Calculated properties

With G0W0 with the Bethe-Salpeter equation (from r2SCAN), we obtain for Li$_{4}$O$_{6}$TiZr (C2/m) (remark: estimated for the indirect exciton, with the direct one at 4.23 eV) a calculated E$_{g}$^opt (G0W0+BSE) of 4.14 eV.

With G0W0 with the Bethe-Salpeter equation (from r2SCAN), we obtain for AsCaCs (P4/nmm) (remark: estimated for the indirect exciton, with the direct one at 2.41 eV) a calculated E$_{g}$^opt (G0W0+BSE) of 2.22 eV.

Calculations on Au$_{3}$K$_{3}$P$_{2}$ (R-3m) with G0W0 with the Wannier-Mott model (from r2SCAN) (remark: with the binding by the Wannier-Mott model) yield a calculated E$_{g}$^opt (G0W0+BSE) of 1.86 eV.

With G0W0 with the Bethe-Salpeter equation (from r2SCAN), we obtain for HLiO (P4/nmm) a calculated E$_{g}$^opt (G0W0+BSE) of 6.91 eV, a lowest direct exciton energy (G0W0+BSE) of 6.91 eV and a calculated binding energy of the exciton associated with the optical gap of 1.39 eV.

With G0W0 with the Wannier-Mott model (from r2SCAN), we obtain for Cl$_{3}$INb (Imm2) (remark: with the Wannier-Mott model standing in for that equation) a calculated E$_{g}$^opt (G0W0+BSE) of 1.00 eV.

Calculations on AlCsMo$_{2}$O$_{8}$ (P-3m1) with G0W0 with the Bethe-Salpeter equation (from r2SCAN) yield a calculated E$_{g}$^opt (G0W0+BSE) of 4.46 eV, a lowest direct exciton energy (G0W0+BSE) of 4.46 eV and a calculated binding energy of the exciton associated with the optical gap of 2.39 eV.

With G0W0 with the Bethe-Salpeter equation (from r2SCAN), we obtain for CsCl-type BrCs (Pm-3m) a calculated E$_{g}$^opt (G0W0+BSE) of 6.68 eV, a lowest direct exciton energy (G0W0+BSE) of 6.68 eV and a calculated binding energy of the exciton associated with the optical gap of 0.71 eV. As measured, BrCs (Pm-3m) has a band gap of 7.3 eV.

With G0W0 with the Bethe-Salpeter equation (from r2SCAN), we obtain for I$_{2}$Mg (Fd-3m) a calculated E$_{g}$^opt (G0W0+BSE) of 5.11 eV, a lowest direct exciton energy (G0W0+BSE) of 5.11 eV and a calculated binding energy of the exciton associated with the optical gap of 0.35 eV.

With G0W0 with the Wannier-Mott model (from r2SCAN), we obtain for AgVCl6 (R-3) (remark: with the Wannier-Mott model standing in for that equation) a calculated E$_{g}$^opt (G0W0+BSE) of 0.90 eV.

With G0W0 with the Bethe-Salpeter equation (from r2SCAN), we obtain for ordered In$_{0.5}$Al$_{0.5}$Cl$_{2}$ (Pnma) a calculated E$_{g}$^opt (G0W0+BSE) of 5.56 eV, a lowest direct exciton energy (G0W0+BSE) of 5.62 eV and a calculated binding energy of the exciton associated with the optical gap of 0.95 eV.

With G0W0 with the Wannier-Mott model (from r2SCAN), we obtain for Cl$_{2}$InTl (P2$_{1}$/m) (remark: with the Wannier-Mott model standing in for that equation, estimated for the indirect exciton, with the direct one at 2.96 eV) a calculated E$_{g}$^opt (G0W0+BSE) of 2.83 eV.

With G0W0 with the Bethe-Salpeter equation (from r2SCAN), we obtain for F$_{3}$La (P6$_{3}$/mmc) (remark: estimated for the indirect exciton, with the direct one at 10.56 eV) a calculated E$_{g}$^opt (G0W0+BSE) of 10.39 eV. Experiment gives F3La (P-3c1) an optical gap of 10.1 eV (295 K, synchrotron VUV absorption edge).